Calculated properties

Compound & Space group & System & Functional & Remark & Result & experimental value \\
\hline
tetragonal CdGa$_{2}$SnAs$_{4}$ & I$\bar{4}$2m & - & HSE06+SOC & - & S$_{a}$ (undoped, 300 K) -740 μV K⁻¹; S$_{a}$ (undoped, 600 K) -383 μV K⁻¹; S$_{a}$ (undoped, 900 K) -248 μV K⁻¹; intrinsic S$_{cc}$(300 K) -807 μV K⁻¹; intrinsic S$_{cc}$(600 K) -387 μV K⁻¹; intrinsic S$_{cc}$(900 K) -246 μV K⁻¹ & - \\
K2Y2TiS6 & C2/m & - & r2SCAN+rVV10 shifted to the HSE06 gap & - & refractive index at 589 nm normal to the ab plane 2.34; refractive index along the a axis at 589 nm 2.71; n (E ∥ b, λ = 589 nm) 2.74 & - \\
tetragonal Hf$_{2}$Pd$_{2}$AlSb & I$\bar{4}$2d & $\mathrm{Te_{Sb}}$ center & hybrid DFT (HSE06) & - & E(+/0) - E$_{VBM}$ 0.67 eV; E$_{CBM}$ - E(+/0) 0.01 eV & - \\
orthorhombic Sc$_{6}$NiGa$_{5}$ & Cmmm & - & DFT (r2SCAN) & - & nickel site moment 0.62 μB & - \\
Y6C3TeS2 & C2/m & - & DFT (r2SCAN) & - & enthalpy of formation -1.35 eV atom⁻¹ & - \\
tetragonal CrNi$_{2}$Pt & P4/mmm & - & r2SCAN+SOC & - & magnetocrystalline anisotropy K 7.29 MJ/m³; MCA energy 2.3 meV per magnetic atom; μ₀H_a 35 T; magnetic hardness parameter 5.74; theoretical (BH)_max 55 kJ/m³; spin contribution to the magnetization 0.53 T & - \\
ScCu4Cd & F-43m & -1.2% biaxial strain in the (110) plane & PET-MAD-S 1.6 (machine-learned potential) & without LO-TO splitting & highest phonon wavenumber at q = 0 (without LO–TO splitting) 320 cm⁻¹ & - \\
LaPdSn3 & Cmmm & - & DFT (r2SCAN) & - & average volume of lanthanum atoms by Bader partitioning 24.6 Å3; average volume of palladium atoms by Bader partitioning 22.5 Å3; average volume of tin atoms by Bader partitioning 27.6 Å3 & - \\
rhombohedral SrRh$_{2}$Cu & R3m & - & DFT (r2SCAN) & - & Sr 4d projected DOS at the Fermi level (states/eV per Sr atom) 0.13; Rh 4d projected DOS at the Fermi level (states/eV per Rh atom) 1.16; Cu 3d projected DOS at the Fermi level (states/eV per Cu atom) 0.22 & - \\
SrP2O6 & P-31m & - & HSE06+BSE & - & lowest direct exciton binding energy 0.785 eV; refractive index n at 589 nm with electron-hole interaction 1.817 & SrP2O6 (amorphous): refractive index = 1.5614 (at 546 nm) \\
orthorhombic HgZnNi$_{2}$F$_{8}$ & Cmmm & - & r2SCAN+U & - & F 2p PDOS per atom integrated over occupied states 5.7; mean energy of the filled fluorine 2p states measured from the valence band edge -3.10 eV & - \\
monoclinic Ag$_{2}$Al$_{2}$SeS$_{3}$ & C2 & - & DFT (r2SCAN) & - & enthalpy of formation -0.87 eV atom⁻¹ & - \\
LaAgSn & P63/mmc & - & DFT (r2SCAN) & - & principal EFG component V$_{zz}$ at the Sn site -4.76 ×10²¹ V/m²; EFG asymmetry parameter η at the Sn site 0.00 & - \\
tetragonal PdAg$_{12}$Au$_{3}$ & P4/mmm & - & DFT (r2SCAN) & - & N(E$_{F}$) including spin-orbit coupling 0.25 per eV per atom & - \\
CuAgTe4O10 & P-1 & - & r2SCAN+D3(BJ) & - & lowest ω$_{opt}$(Γ) (< 0 if imaginary) 56.62 cm⁻¹ & - \\
rhombohedral GdI$_{3}$ & R$\bar{3}$ & - & r2SCAN+rVV10 & - & energy above the convex hull 0.0 meV/atom; cohesive energy 3.76 eV atom⁻¹; calculated density 5.20 g cm⁻³; spin-orbit-corrected formation energy per atom -1.577 eV atom⁻¹ & formation enthalpy = -147.6 kcal/mol (298 K); GdI3 (R-3): density = 5.2 g/cm³ (single crystal, Ce-doped) \\
monoclinic SrMo$_{2}$O$_{2}$(P$_{2}$O$_{7}$)$_{2}$ & P2$_{1}$/c & - & r2SCAN+U & - & vibrational free energy at 50 K 92 meV/atom; vibrational free energy at 100 K 91 meV/atom; vibrational free energy at 200 K 83 meV/atom; vibrational free energy at 298 K 68 meV/atom; vibrational free energy at 600 K -6 meV/atom; vibrational free energy at 1000 K -157 meV/atom & - \\
CdGaSbSe & R3m & - & MS-PBEl & - & cell volume per atom 29.3 Å³/atom & - \\
Ti3GaC & C2/m & - & DFT (r2SCAN) & - & average interband ε₂ between 800 and 2500 nm 26 & - \\
trigonal KZnCrF$_{6}$ & P$\bar{3}$1c & - & r2SCAN+SOC & - & magnetocrystalline anisotropy K 0.021 MJ/m³; MCA energy 0.018 meV per magnetic atom; spin contribution to the magnetization 0.26 T & - \\
rhombohedral CaPd$_{4}$ZnSb$_{2}$ & R$\bar{3}$m & - & DFT (r2SCAN) & - & ħω_p (intraband, unscreened) 4.53 eV; minimum Drude plasma frequency over polarization directions 1.99 eV; ħω of the lowest plasmon 12.34 eV; −Re(ε)/Im(ε) at a wavelength of 633 nm 0.01; solar absorptance at zero transmittance 43 %; visible light transmittance of a 10 nm film 31 % & - \\
orthorhombic SrNi$_{2}$P$_{4}$ & Fddd & - & DFT (r2SCAN) & - & per-axis rms displacement of Sr atoms from equilibrium at 298 K 0.103 Å; per-axis rms displacement of Ni atoms from equilibrium at 298 K 0.079 Å; per-axis rms displacement of P atoms from equilibrium at 298 K 0.075 Å & - \\
orthorhombic Y$_{2}$Ge$_{3}$ & Immm & (121) facet & DFT (r2SCAN) & - & electron work function 3.63 eV & - \\
TaMnPd6 & P4/mmm & - & r2SCAN, for the best-conducting or the mean polarisation & above a zero of ε1 at 0.45 eV that is too damped to count & lowest plasmon energy (best-conducting or mean polarization) 9.23 eV & - \\
monoclinic VMo$_{4}$ & C2/m & (100) facet, thickness t = 6.3 Å & HISS & doubtful: it includes the strain energy of another functional's geometry & surface energy γ 3.54 J m⁻² & - \\
Ta2NiAl3 & R-3m & (11-20) surface, no spin & DFT (r2SCAN) & - & surface energy γ 2.44 J m⁻² & - \\
cubic NdB$_{6}$ & Pm$\bar{3}$m & - & rev-vdW-DF2 & - & bulk modulus 178 GPa & bulk modulus = 205 GPa (200 K, from elastic constants) \\
BaCa2Si3O9 & P-1 & - & DFT (r2SCAN) & - & vibrational free energy at 50 K 82 meV/atom; vibrational free energy at 100 K 81 meV/atom; vibrational free energy at 200 K 73 meV/atom; vibrational free energy at 298 K 57 meV/atom; vibrational free energy at 600 K -22 meV/atom; vibrational free energy at 1000 K -179 meV/atom & - \\
orthorhombic La$_{3}$Bi$_{2}$Te & Immm & - & r2SCAN+rVV10 & - & mean energy of the filled bismuth 6p states measured from the Fermi level -2.33 eV; Te 5s PDOS per atom integrated over occupied states 1.6; mean energy of the filled tellurium 5s states measured from the Fermi level -12.09 eV; Te 5p PDOS per atom integrated over occupied states 4.4; mean energy of the filled tellurium 5p states measured from the Fermi level -3.86 eV & - \\
perovskite GdNiO$_{3}$ & Pnma & - & DFT (r2SCAN) & the magnetic order is undecided & magnetization M 1.60 μ_B/atom & saturation moment per atom = 1.5 μB (powder, in a saturating field, 2 K, magnetization to 14 T) \\
tetragonal SmCuSb$_{2}$ & P4/nmm & - & DFT-PBEsol & - & modulus of elasticity in shear 36 GPa; modulus of elasticity 94 GPa & - \\
tetragonal LaPtAuGa$_{2}$ & P4/nmm & - & DFT (r2SCAN) & - & enthalpy of formation -0.90 eV atom⁻¹ & - \\